Calculated properties

Within HSE06, monoclinic BiAgGe2S6 [C2/c, monoclinic] is found to have a calculated bandgap of 1.9 eV.
Experimentally, BaO (rocksalt, Fm-3m) has a band gap of 4.0 eV. hexagonal BaO (barium oxide) [P6222, hexagonal] was studied in an optimally tuned hybrid with spin-orbit coupling, where its calculated bandgap equals 4.3 eV.
In the lab, RbGeCl3 (P21/m) shows an optical gap of 3.9 eV (powder, UV-visible absorption edge). Within M05, RbGeCl3 [Pmn21] is found to have a calculated bandgap of 5.2 eV.
Experiment gives Y2S3 (monoclinic, P21/m) a band gap of 2.58 eV. Within HSE06, Y2S3 [C2/m] is found to have a calculated bandgap of 2.2 eV.